First-principles data

BN in F-43m, +4.5% shear strain between [110] and [001]; revM11; theoretical band gap 11.22 eV [measured: unstrained BN (zincblende, F-43m): band gap = 6.17 eV]
Ti3VIn2 in P-3m1; DFT-r2SCAN; theoretical band gap 0.00 eV
antifluorite Mg2Ge in Fm-3m, -1% uniaxial strain along [001]; mTASK; theoretical band gap 0.85 eV [measured: unstrained Mg2Ge (Fm-3m): band gap = 0.74 eV (extrapolated to 0 K)]
RbLiMnBr4 in P21/m; DFT-HSE06; theoretical band gap 4.72 eV
orthorhombic Ca4TeSF4 in Cmmm, -1.2% axial strain in the [010] direction; GLLB-SC; theoretical band gap 4.62 eV
rhombohedral gallium(II) telluride in R3m; DFT-r2SCAN; theoretical band gap 0.92 eV [measured: GaTe (layered, C2/m): band gap = 1.66 eV (300 K)]
orthorhombic carbon ditelluride in Cmce, 4 GPa; HSE06+D3(BJ); theoretical band gap 0.00 eV
trigonal Rh-Cu-Al compound RhCuAl4 in P3m1; HSE03; theoretical band gap 0.00 eV
trigonal barium iridium oxide (Ba5Ir2O9) in P321; DFT-HSE06; theoretical band gap 1.48 eV
trigonal RuMoSi4C6 in P3m1; DFT (LDA); theoretical band gap 0.00 eV
monoclinic barium strontium antimonide (BaSrSb2) in Cm; DFT-HSE06; theoretical band gap 0.00 eV
trigonal cesium lead plutonium iodide (CsPbPuI6) in P312; DFT-HSE06; theoretical band gap 2.83 eV
chalcopyrite cadmium silicon arsenide in I-42d; DFT-HSE06; theoretical band gap 1.51 eV [measured: band gap = 1.55 eV]
monoclinic niobium nickel silicide (Nb2Ni3Si) in P21/m; DFT-r2SCAN; theoretical band gap 0.00 eV
monoclinic barium lead germanide (BaPbGe) in P2/m; r²SCAN+rVV10; theoretical band gap 0.00 eV
monoclinic C13H21NO2S2 in P21; DFT-HSE06; theoretical band gap 5.03 eV
BaZrSb2 in R-3m; r²SCAN+rVV10; theoretical band gap 0.00 eV
monoclinic Sr2GaSbO6 in P21/c; DFT-HSE06; theoretical band gap 3.25 eV [measured: Sr2GaSbO6 (B-site ordered tetragonal double perovskite, I4/m): band gap = 3.83 eV (powder, 300 K, diffuse reflectance)]
tetragonal Ba2MgS2Br2 in I4/mmm, biaxially strained by -2% in the (100) plane; DFT (LDA); theoretical band gap 2.32 eV
tetragonal cerium zinc antimonide (Ce2ZnSb4) in P-4m2; DFT-r2SCAN; theoretical band gap 0.00 eV
Sr8Bi4OF2 in I4/mmm; DFT-HSE06; theoretical band gap 1.44 eV
monoclinic Pb3Ga10GeO20 in C2/m; DFT-HSE06; theoretical band gap 4.34 eV
orthorhombic cerium plutonium hydride (CePu2H8) in Immm; DFT-HSE06; theoretical band gap 0.00 eV
Mn3Ni in I4/mmm, (100) surface, 3.5 Å film; HISS; theoretical band gap 0.00 eV